Simulation summary

| formula | symmetry | case | method | remark | result | measured |
|---|---|---|---|---|---|---|
| monoclinic MgRuO4 | P2/c | temp. 600 K | r2SCAN | - | lattice thermal conductivity along the a axis 3.2 W m⁻¹ K⁻¹; lattice contribution to the b-axis thermal conductivity 2.8 W m⁻¹ K⁻¹; c-axis lattice thermal conductivity 6.2 W m⁻¹ K⁻¹ | - |
| rhombohedral Nb2V3Cr | R-3m | - | r2SCAN | - | absorption cross section per unit volume of a small sphere in water from 400 to 700 nm 9.5 μm²/μm³; absorption cross section per unit volume of a small sphere in water from 700 to 1350 nm 2.7 μm²/μm³ | - |
| orthorhombic K2LiAlP2 | Ibam | interstitial P | r2SCAN with HSE06 band edges | - | (2+/1+) thermodynamic transition level above the valence band edge 0.03 eV; (2+/1+) thermodynamic transition level below the conduction band edge 2.61 eV; (0/1-) thermodynamic transition level above the valence band edge 1.34 eV; (0/1-) thermodynamic transition level below the conduction band edge 1.30 eV | - |
| tetragonal GaHfTe | P4/nmm | - | r2SCAN | - | reflectance at 450 nm 40 %; reflectance at 550 nm 35 %; reflectance at 633 nm 34 %; reflectance at 650 nm 35 % | - |
| Al2Mo3O12 | Pbcn | N on O's site, site 8d at 0.02 0.18 0.42 | r2SCAN with HSE06 band edges | - | full width at half maximum of the emission band at 300 K for electron capture at charge 0 0.71 eV | - |
| tetragonal Hf4IrAs | P4/mcc | - | r2SCAN | - | mean atomic volume 19 Å3/atom | - |
| orthorhombic Hf3Ti | Imm2 | - | r2SCAN | - | distance between the nearest hafnium and titanium atoms 3.04 Å; distance between nearest hafnium atoms 3.06 Å | - |
| monoclinic BiMnSe2Br | C2/m | - | r2SCAN+rVV10 | - | E_hull 0.0 meV/atom; cohesion energy 3.36 eV/atom; crystal density 6.50 g cm⁻³; ΔEf with SOC -0.730 eV/atom | - |
| ZrMnSi | Pnma | (100) surface, ending in Zr over Mn | r2SCAN | - | mean in-plane tensile surface stress 0.7 N/m | - |
| (10-14) rhombohedral TaNbC2 surface | R-3m | - | learned potential, on a structure that it relaxed and DFT didn't | - | CO adsorption energy from a machine learning potential (structure relaxed with that potential, not DFT) -0.73 eV | - |
| monoclinic KPu2SnCl8 | P2/m | - | r2SCAN+U | - | per-atom electron population of the occupied K(3p) states 5.9; normalized first moment of the occupied K 3p projected density of states about EF -14.81 eV; per-atom electron population of the occupied Pu(6d) states 1.1; normalized first moment of the occupied Pu 6d projected density of states about EF -5.55 eV; per-atom electron population of the occupied Pu(5f) states 5.6; normalized first moment of the occupied Pu 5f projected density of states about EF -1.45 eV | - |
| orthorhombic MgSn2O3 | Pnma | temp. 300 K | r2SCAN | - | median free path of the heat carriers 24 nm; v_median of heat-carrying phonons 2.1 km s⁻¹; median phonon lifetime (heat-carrying modes) 10 ps | - |
| C12H8Br2AuN4 | P-1 | at 5 GPa | r2SCAN+D4 | doubtful: the average over energy may be far from the value at the Fermi level itself, and can even change the other way | D(E) averaged from about 0.4 eV below to about 0.4 eV above EF 0.104 states/eV per atom | - |
| orthorhombic Ti3Rh2Cu | Cmmm | - | r2SCAN | - | per-atom electron population of the occupied Ti(3d) states 2.8; normalized first moment of the occupied Ti 3d projected density of states about EF -2.43 eV; per-atom electron population of the occupied Rh(4d) states 8.3; normalized first moment of the occupied Rh 4d projected density of states about EF -3.63 eV; per-atom electron population of the occupied Cu(3d) states 9.7; normalized first moment of the occupied Cu 3d projected density of states about EF -3.56 eV | - |
| orthorhombic NiRh2Ir2 | Immm | - | r2SCAN | - | absorption cross section per unit volume of a small sphere in water from 400 to 700 nm 7.0 μm²/μm³; absorption cross section per unit volume of a small sphere in water from 700 to 1350 nm 1.7 μm²/μm³ | - |
| eta-carbide-type Ti4Ir2O | - | - | r2SCAN | In frozen waves, with the same functional but other settings, in which its weak moments weren't kept, the mode nearest to the one at 19 cm⁻¹ lies at 31, so that frequency is doubtful | wavenumber shift per unit pressure of the highest-lying mode 4.0 cm-1/GPa; Gruneisen parameter of the highest phonon mode 2.23; elastic bulk modulus 221 GPa | bulk modulus 251.8 GPa |
| (101) tetragonal Y3ScAg2 surface | P4/mmm | 6.8 Å thick film | r2SCAN | - | D(E) averaged from about 0.2 eV below to about 0.2 eV above EF 1.213 states/eV per atom | - |
| orthorhombic LaMgRhIn3 | Pmma | - | r2SCAN | - | ρλ along the worst axis 22.5 ×10⁻¹⁶ Ω m² | - |
| LaZnGa | P63/mmc | (10-10) surface, ending in half a plane of La over ZnGa | r2SCAN | - | work function φ 2.0 eV | - |
| monoclinic AgBi2Se4 | C2/m | - | r2SCAN+rVV10 | - | ⟨ε2^inter⟩ (800–2500 nm) 9.0 | - |
| tetragonal NiPt4Cu3 | I4/mmm | - | r2SCAN | - | D(EF) 0.67 per eV per atom | - |
| rhombohedral La8As3P3N | R-3m | - | r2SCAN+rVV10 | - | mean atomic volume 29 Å3/atom | - |
| Sb3Ti on a-HfO2 | - | - | r2SCAN | a learned potential made the glass; this method failed a lab check: effective work function on HfO₂ | Φm,eff 4.27 eV | - |
| rhombohedral K4LiI5 | R-3m | - | HISS+SOC | - | computed Eg^dir 4.852 eV | - |
| Mg6ZnIn2 | P-62m | - | r2SCAN | - | mean atomic volume 21 Å3/atom | - |
| orthorhombic Na2MnN2 | Ibam | - | r2SCAN | - | magnitude of the Mn quadrupole coupling constant 12.7 MHz; max. NQR freq. (Mn) 3.57 MHz; nitrogen electric field gradient (Vzz) 1.87 ×10²¹ V/m²; N-site field-gradient asymmetry parameter 0.77; magnitude of the N quadrupole coupling constant 0.924 MHz; max. NQR freq. (N) 0.871 MHz | - |
| orthorhombic molybdenum trioxide | Pna21 | F replacing O, position 4a, x/a = 0.2, y/b = 0.29, z/c = 0.46 | r2SCAN with HSE06 band edges | further charges may be stable | no. of unpaired electrons for defect charge +1 0.00; no. of unpaired electrons for defect charge 0 1 | - |
| rhombohedral Zn2MnSnO6 | R3 | - | r2SCAN+U+rVV10 | - | crystal density 6.47 g cm⁻³; decomposition energy (negative if stable) 75 meV/atom | - |
| bixbyite indium oxide | - | complex formed by Ge replacing In and Mg replacing In | HSE06 | the host may rearrange around Mg_In(+1) | E_bind (positive = bound) for Fermi level at the host's own trapped hole's level -0.06 eV | - |
| orthorhombic SrAg2GeS4 | I222 | - | r2SCAN | - | pressure coefficient of the band gap dE_g/dP -18.1 meV/GPa; computed slope of Eg versus the natural logarithm of volume 0.81 eV; computed aV (lowest direct gap) 1.71 eV; bulk modulus B 45.0 GPa | - |
| hexagonal NbRh3 | P63/mmc | - | r2SCAN | - | lightness in the CIE L*a*b* color space 83; CIELAB red-green coordinate a* -1; CIE 1976 b* coordinate -5; chroma (C*ab) 5 | - |
| hexagonal Cu6GeMoS8 | P63mc | - | r2SCAN | - | distance between the nearest germanium and sulfur atoms 2.25 Å; distance between the nearest molybdenum and sulfur atoms 2.25 Å; distance between the nearest copper and sulfur atoms 2.28 Å | - |